formula  symmetry  system  functional  remark  result  experiment
SrNiRuGa2  I-4m2, no. 119  -  r2SCAN  -  Sr 4d partial density of states at the Fermi level per eV per Sr atom 0.24; Ni 3d partial density of states at the Fermi level per eV per Ni atom 0.17; Ru 4d partial density of states at the Fermi level per eV per Ru atom 0.31; Ga 4s partial density of states at the Fermi level per eV per Ga atom 0.017; Ga 4p partial density of states at the Fermi level per eV per Ga atom 0.31  -
Lu3ScO6  R-3  Cr on Sc's site, site 3a at 0 0 0  r2SCAN with HSE06 band edges  Its formation energy is below zero at every Fermi level, so either the crystal takes up this defect in bulk, or a competing phase that would limit it isn't listed  no. of unpaired electrons for defect charge +3 0.00; no. of unpaired electrons for defect charge +2 1; no. of unpaired electrons for defect charge +1 2; no. of unpaired electrons for defect charge 0 3; no. of unpaired electrons for defect charge -1 4  -
MgCoAl  Imma, no. 74  double counting: fixed, bands: r2scan, kelvin: 600  r2SCAN+DMFT at 600 K with a fixed double counting  -  relative DMFT spectral weight of the magnetic ions at the poorer gap edge (taken as 0 for no gap or a gap set by a wide band) 0.00 %  -
amorphous Y2O3  -  silicon-for-oxygen substitution (Si_O), averaged over sites  r2SCAN  the same calculation in HSE06 failed its lab check; a learned potential made the glass  double donor level (+2/+1) above E_v 2.86 eV; donor level (+1/0) above E_v 2.55 eV; acceptor level (0/-1) above E_v 3.37 eV; double acceptor level (-1/-2) above E_v 3.26 eV; transition level (+2/0) above E_v 2.70 eV; transition level (0/-2) above E_v 3.31 eV  -
TaMo2Pt  P42/mmc  -  PBEsol  without LO-TO splitting  ω_max(Γ) 269 cm-1  -
Ni0.25Zn0.75CO3  R-3c  random alloy  r2SCAN+U  -  mean atomic volume 9.3 Å3/atom  -
RbBeVSe3  Cmcm, no. 63  -  r2SCAN  -  distance to the convex hull 18 meV/atom; cohesive energy (E_coh) 3.90 eV atom⁻¹; crystallographic density D_x 4.46 g cm⁻³  -
Y4C7  P21/c, no. 14  aluminum-for-carbon substitution (Al_C), Wyckoff position 2a (0, 0, 0)  r2SCAN with HSE06 band edges  further charges may be stable  no. of unpaired electrons for defect charge +3 0.00; no. of unpaired electrons for defect charge +2 1  -
Ga2Se3  I41md  -  r2SCAN and r2SCAN+rVV10  signs depend on the cell's orientation  electro-optic tensor element r33 -1.63 pm/V; electro-optic tensor element r13 0.31 pm/V; electro-optic tensor element r51 -0.21 pm/V  -
Sr6ScGa(BO3)6  R-3, no. 148  valence-band holes  HSE06 with spin–orbit coupling  The holes are so heavy that they may hop rather than move in bands, which the calculation assumes  max. power factor/τ (T = 300 K) 6.1 ×10¹⁰ W/(m K² s); max. power factor/τ (T = 600 K) 6.7 ×10¹⁰ W/(m K² s); max. power factor/τ (T = 900 K) 6.3 ×10¹⁰ W/(m K² s)  -
Cu2GeSiHI3  P3m1, no. 156  -  HSE06+D3  -  calculated minimum direct band gap 1.38 eV; calculated energy gap including spin-orbit interaction 1.06 eV; crystallographic density D_x 5.23 g cm⁻³; energy relative to competing phases 98 meV/atom  -
Mg3Hg2Se5  I-4m2  -  r2SCAN and r2SCAN+rVV10  -  maximum Pockels coefficient r_max 7.72 pm/V; maximum n³r 120 pm/V; largest n³r divided by the dielectric constant along the field 10.5 pm/V  -
Hf2FeZn3  R-3m, no. 166  -  PBEsol  -  crystallographic density D_x 11.20 g cm⁻³; mean NN distance 2.654 Å; a-axis length 5.025 Å; lattice parameter c 12.39 Å; average nearest-neighbor distance at the 16-coordinate Hf site 2.986 Å  -
thallium(I) telluride  C2/c, no. 15  -  BLYP  it relaxed far from the starting structure  mean atomic volume 44.1 Å3/atom  volume 32.68 Å³/atom (293 K, diffraction)
Mn2FeNiN  P4/mmm, no. 123  -  r2SCAN  -  N NQCC (absolute value) 0.096 MHz; highest ν_NQR(N) 0.072 MHz  -
Ba8Sb3PI4  R-3m, no. 166  -  r2SCAN+rVV10  -  distance to the convex hull 10 meV/atom; cohesive energy (E_coh) 3.89 eV atom⁻¹; crystallographic density D_x 4.73 g cm⁻³; formation energy with SOC -1.665 eV atom⁻¹  -
CuCd2InS4  I-42m, no. 121  -  r2SCAN  -  formation energy -0.71 eV atom⁻¹  -
CuSbS  C2/m, no. 12  at a pressure of 3 GPa  PBEsol  -  wavenumber of the lowest-lying optical phonon at the Brillouin zone centre (negative if imaginary) 39.36 cm-1  -
aragonite CaCO3  Pnma  interstitial Cu, in the growth that favours it most  r2SCAN with HSE06 band edges  further charges may be stable  formation energy ΔE_f with the Fermi level at the center of the bandgap 2.75 eV  -
Ti5Cu  P4/mmm, no. 123  -  r2SCAN  -  electronic density of states near the Fermi level (within about 0.2 eV) 1.097 states/eV per atom; isotropically averaged Drude plasma energy 3.560 eV; ab-plane unscreened plasma frequency 3.710 eV; intraband plasma frequency ω_p (E ∥ c) 3.237 eV; ρ_0λ averaged over transport directions 11.46 10⁻¹⁶ Ω m²; in-plane ρλ product 10.28 10⁻¹⁶ Ω m²  -
ScNi2Pt  P4/mmm  -  r2SCAN  -  Ni NQCC (absolute value) 3.26 MHz; highest ν_NQR(Ni) 1.83 MHz  -
LaTa3O9  P21/m  electrons  r2SCAN with spin–orbit coupling  -  max. power factor/τ (T = 300 K) 9.3 ×10¹⁰ W/(m K² s); max. power factor/τ (T = 600 K) 22 ×10¹⁰ W/(m K² s); max. power factor/τ (T = 900 K) 34 ×10¹⁰ W/(m K² s)  -
Ca2ScWO6  P21/c, no. 14  -  r2SCAN+U  -  m_h at 10° to the (001) plane normal 2.0 m0; m_h* along b 2.9 m0; hole mass 10° off the a-axis 6.8 m0  -
Ni2PdAl  P4/mmm, no. 123  -  LDA  -  electronic density of states near the Fermi level (within about 0.2 eV) 1.106 states/eV per atom; average electron speed at the Fermi level 2.423 10⁵ m/s; maximum site-projected spin moment 0.000 μB  -
Na4PaHf3S8  R-3m, no. 166  -  HSE06  -  max abs(m) in Pa atomic spheres 0.73 μB  -
Sr2NiHfO6  Fm-3m, no. 225  -  r2SCAN+U  -  Pugh's ratio B/G 1.59; v_l 6.86 km/s; S-wave velocity V_S 4.01 km/s; mean sound speed 4.45 km/s; T_Debye 579 K; minimum lattice thermal conductivity 1.6 W m-1 K-1  -
Al2MoO6  P42/mnm, no. 136  -  AMSET without the carriers' screening of phonons (r2SCAN's bands fitted to HSE06's, with spin-orbit coupling)  -  n-type carrier mobility at 900 K computed with AMSET 3 cm²/Vs; AMSET power factor at 900 K and optimal electron doping 2.5 μW/(cm K²); S (AMSET, n_e = 10¹⁹ cm⁻³, T = 900 K) -424 μV/K; ZT at optimal n-type doping (T = 900 K, assumed κ_L) 0.20; AMSET electron mobility along the second-best axis at 900 K 2 cm²/Vs; polar optical phonon scattering rate of electrons in the pure crystal at 900 K 493.8 per ps  -
CrOF  Pmn21  -  r2SCAN+U  -  largest atom-resolved magnetic moment 2.32 μB; volume magnetization μ_0M 0.00 T; lowest energy among non-FM spin configurations, referenced to FM -9 meV per magnetic atom  -
Gd3Fe4AmO12  Pm, no. 6  -  HSE06  -  calculated band-gap energy 3.16 eV  -
Pd5GaAl2  Pbam, no. 55  -  r2SCAN  -  small-sphere absorption in water over the 400–700 nm range 21 μm²/μm³; small-sphere absorption in water over the 700–1350 nm range 4.6 μm²/μm³  -
C3Se2Cl4  P21/m, no. 11  -  r2SCAN+rVV10  -  distance to the convex hull 258 meV/atom; cohesive energy (E_coh) 3.79 eV atom⁻¹; crystallographic density D_x 2.93 g cm⁻³  -
BaNd2ZnO5  I4/mcm, no. 140  -  r2SCAN  -  Zn NQCC (absolute value) 18.3 MHz; highest ν_NQR(Zn) 5.48 MHz  -